DFT results

[vdW-DF3-opt1] WRh (Pmma, No. 51): V/N = 15 Å³ per atom
[DFT (r2SCAN)] Ba2HfSe4 (I4/mmm), +0.5% biaxial strain in the (001) plane: V/N = 31 Å³ per atom
[r²SCANh] Bi2Ge3O9 (P63/m, No. 176): V/N = 15 Å³ per atom; vs observed: volume = 14.86 Å³/atom (diffraction)
[DFT (r2SCAN)] Sc8FeAg2 (C2/m, No. 12): V/N = 21 Å³ per atom
[DFT (r2SCAN)] La6NiAu2 (P21/c, No. 14): V/N = 32 Å³ per atom
[DFT (r2SCAN)] Ti6NbIn3 (P21/m, No. 11): V/N = 19 Å³ per atom
[DFT (r2SCAN)] MgMnAu4 (P4/mmm, No. 123): V/N = 17 Å³ per atom
[r²SCAN+rVV10] Ba2Ag4Bi3Sb (P-4m2, No. 115): V/N = 28 Å³ per atom
[DFT (r2SCAN)] CaLa2RuC4 (C2/m): V/N = 17 Å³ per atom
[hybrid DFT (HSE06)] Ac2Ni2HfSb2F4 (P-3m1, No. 164): V/N = 18 Å³ per atom
[DFT (r2SCAN)] CaIrO4 (P21, No. 4): V/N = 12 Å³ per atom
[PET-OMat-S (machine-learned potential)] Mn4Rh4BiSb3 (P-43m, No. 215): V/N = 19 Å³ per atom
[DFT-PBEsol] Na3SeO4F (P-43m, No. 215): V/N = 14 Å³ per atom
[DFT-PBEsol] A15 V3Sb: V/N = 14 Å³ per atom; vs observed: volume = 14.71 Å³/atom (diffraction)
[r²SCAN+rVV10] Nb0.048Pt0.952Se2 (P-3m1, No. 164), chemically disordered alloy: V/N = 22 Å³ per atom
[PET-OMAD-S (machine-learned potential)] WTi2Si2C5 (R3m, No. 160), external pressure of 7.5 GPa: V/N = 11 Å³ per atom
[rev-vdW-DF2] Co2S (Cmcm, No. 63): V/N = 14 Å³ per atom
[DFT (r2SCAN)] HfTi2Fe3 (P4/mmm): V/N = 14 Å³ per atom
[MS-PBEl] Sn5C (P3m1, No. 156): V/N = 29 Å³ per atom
[DFT (r2SCAN)] Sr3Pt2Ga9 (Immm, No. 71): V/N = 20 Å³ per atom
[r²SCAN+rVV10] La4N2Te3 (Pnma, No. 62): V/N = 29 Å³ per atom
[GAM] ZrNbMn4 (F-43m, No. 216), parallel magnetic moments (remark: doubtful): V/N = 14 Å³ per atom
[DFT (r2SCAN)] ordered K0.25Rb0.75LiTe (Amm2, No. 38): V/N = 32 Å³ per atom
[r²SCAN+rVV10] CsRbNpCl6 (P-31c): V/N = 35 Å³ per atom
[DFT (r2SCAN)] Ti3Ni12Sb (Im-3m): V/N = 12 Å³ per atom
[r²SCAN+D3(BJ)-ATM] La2Zr2O5Te2 (I4/mmm, No. 139): V/N = 21 Å³ per atom
[DFT-PBEsol] TiCr5 (C2/m, No. 12): V/N = 12 Å³ per atom
[Hartree-Fock] CsHF2 (caesium bifluoride) (P63/mmc, No. 194): V/N = 25 Å³ per atom
[SevenNet-0 (machine-learned potential)] Ba2SbBr (R-3m, No. 166): V/N = 42 Å³ per atom
[DFT (r2SCAN)] Cs3Hg2SnBi (P21/m, No. 11): V/N = 47 Å³ per atom
[r²SCAN+rVV10] Na3Tl3CdCl8 (R-3m, No. 166): V/N = 28 Å³ per atom
[DFT-PBEsol] Ga3Al3Sb5As (P3m1): V/N = 28 Å³ per atom